| Compound | Symmetry | Case | Method | Remark | Atomic volume [Å³/atom] | experiment |
|---|---|---|---|---|---|---|
| CdMgSTe | Pmm2, no. 25 | - | DFT (PBEsol) | - | 28 | - |
| KPuVCl6 | P-31c, no. 163 | - | r2SCAN+U | - | 30 | - |
| Bi2FeInO6 | P21/c | - | r2SCAN+U | - | 13 | - |
| Au2SiSe3 | Cmc2_1, no. 36 | - | DFT-LDA | doubtful: it relaxed to a cell whose proportions differ from the given one's by over 8% | 23 | - |
| La2Rh9B6 | P6/mmm, no. 191 | - | DFT (r2SCAN) | - | 14 | - |
| hexagonal Ni3Sn | - | - | OFR2 | - | 12 | volume 12.89 Å³/atom (diffraction) |
| HgSnSe | R3m, no. 160 | - | r2SCAN+rVV10 | - | 35 | - |
| V6Cu3Ag | Amm2 | -1% biaxial strain in the (100) plane | DFT (PBEsol) | - | 13 | - |